Calculated properties

Calculations on B on O's site in ZrO2 (Pca21) (site 4a at 0.23 0.96 0.75) with HSE06 yield a (+3/+1) transition level above the valence band of 3.94 eV and a (+3/+1) transition level below the conduction band of 1.57 eV.
With r²SCAN, we obtain for CrIrSi$_{2}$ (Pnma) a density of 8.75 g/cm^3, an energy above the lowest-energy combination of other phases of 153 meV/atom, a cohesive energy (E$_{coh}$) of 5.38 eV atom⁻¹ and an electronic DOS g(E$_{F}$) of 0.25 per eV per atom.
Calculations on a K$_{2}$HgTe$_{2}$(010) slab (C2/m) (10.6 Å film) with HSE06 yield a surface ionisation energy of 5.16 eV.
Calculations on Nb12O29 (C2/m) (-1.6% biaxial strain in the (100) plane) with r²SCAN yield an a-axis lattice constant of 20.95 Å, a unit-cell edge length b of 3.755 Å, a c-axis lattice parameter of 15.51 Å, a density of 4.628 g/cm^3, a mean NN distance of 1.858 Å and a minimum distance from O to its nearest neighbors of 1.748 Å. Measurements on Nb12O29 (C2/m) find a = 20.717 Å (diffraction, on the paper's own axes).
Calculations on CaCrF5 (P21/c) with HSE06 yield a largest absolute integrated magnetization in any Cr atomic sphere of 2.38 Bohr magnetons.
Calculations on Mg$_{2}$Ni$_{3}$Si (R$\bar{3}$m) (-3% uniaxial strain along [0001]) with GGA-PBEsol yield a calculated E$_{gap}$ of 0.00 eV.
With the Bethe-Salpeter equation (on r2SCAN's bands), we obtain for Ca$_{2}$Ti$_{3}$O$_{8}$ (C2/m) (gap: HSE06) a lowest singlet exciton binding energy from the Bethe–Salpeter equation of 0.930 eV, a total oscillator strength of the first bright excitonic transition of 0.39 per nm³, a polarization-maximized oscillator strength of the lowest bright excitonic transition of 1.2 per nm³ and a ΔE$_{ST}$ of 105.7 meV.
Calculations on Ti$_{6}$C$_{4}$Bi (Cmcm) with r²SCAN yield a number of 3d electrons per titanium atom in filled states of 2.8, an occupied Ti 3d band centre relative to E$_{F}$ of -2.72 eV, a number of 2p electrons per carbon atom in filled states of 3.4, an occupied C 2p band centre relative to E$_{F}$ of -3.37 eV, a number of 6s electrons per bismuth atom in filled states of 1.6 and an occupied Bi 6s band centre relative to E$_{F}$ of -12.31 eV.
With r2SCAN+rVV10, we obtain for C$_{24}$H$_{18}$Cl$_{4}$N$_{2}$O$_{8}$ (P$\bar{1}$) a stiffness coefficient c$_{11}$ of 22.8 GPa, a stiffness coefficient c$_{12}$ of 18.8 GPa, a stiffness coefficient c$_{13}$ of 18.1 GPa, a stiffness coefficient c$_{22}$ of 34.1 GPa, a stiffness coefficient c$_{23}$ of 10.4 GPa and a stiffness coefficient c$_{33}$ of 27.5 GPa.
With r²SCAN, we obtain for CaYNi$_{2}$ (Amm2) an ε″ (interband, 0.5 eV) of 47, an ε″ (interband, 0.75 eV) of 36, an ε″ (interband, 1 eV) of 27, an ε″ (interband, 1.25 eV) of 28, an ε″ (interband, 1.5 eV) of 24 and an ε″ (interband, 2 eV) of 16.
With r2SCAN+rVV10, we obtain for Ca$_{2}$BiF (P4/nmm) an E$_{f}$ of -2.23 eV atom⁻¹.
With r²SCAN, we obtain for Y5Ir2Ag2 (Cmce) an intraband plasma frequency of 2.43 eV, a root-mean-square Fermi velocity of 2.54 ×10⁵ m/s, a ρλ of 22.9 ×10⁻¹⁶ Ω m², a minimum unscreened plasma frequency of 2.09 eV, a maximum plasma frequency of 2.86 eV and a ρλ product along the best axis of 18.1 ×10⁻¹⁶ Ω m².
With r²SCAN, we obtain for MgRh$_{3}$B (P6$_{3}$/mmc) an intraband plasma frequency of 4.31 eV, a root-mean-square Fermi velocity of 3.38 ×10⁵ m/s, a ρλ of 9.92 ×10⁻¹⁶ Ω m², a minimum unscreened plasma frequency of 4.08 eV, a maximum plasma frequency of 4.74 eV and a ρλ product along the best axis of 8.00 ×10⁻¹⁶ Ω m².
With r2SCAN+rVV10, we obtain for amorphous Si23As18Se41Te18 (remark: a learned potential made the glass; this method failed its lab check; its conductivities tend to be low) an AF thermal conductivity at 100 K of 0.114 W m⁻¹ K⁻¹, an AF thermal conductivity at 150 K of 0.122 W m⁻¹ K⁻¹, an AF thermal conductivity at 200 K of 0.126 W m⁻¹ K⁻¹, an AF thermal conductivity at 250 K of 0.129 W m⁻¹ K⁻¹, an AF thermal conductivity at 400 K of 0.132 W m⁻¹ K⁻¹ and an AF thermal conductivity at 500 K of 0.133 W m⁻¹ K⁻¹.
With HSE06 + spin-orbit coupling, we obtain for valence-band holes in ZrP$_{2}$S$_{6}$ (P4$_{2}$/m) a Seebeck coefficient S at T = 900 K and doping concentration 1e+18 cm⁻³ of 730 μV K⁻¹, a Seebeck coefficient S at T = 900 K and doping concentration 1e+19 cm⁻³ of 532 μV K⁻¹, a Seebeck coefficient S at T = 900 K and doping concentration 1e+20 cm⁻³ of 334 μV K⁻¹ and a Seebeck coefficient S at T = 900 K and doping concentration 1e+21 cm⁻³ of 142 μV K⁻¹.
Calculations on Fe4Pd15Pt (P4/mmm) with r²SCAN yield a calculated E$_{gap}$ of 0.00 eV.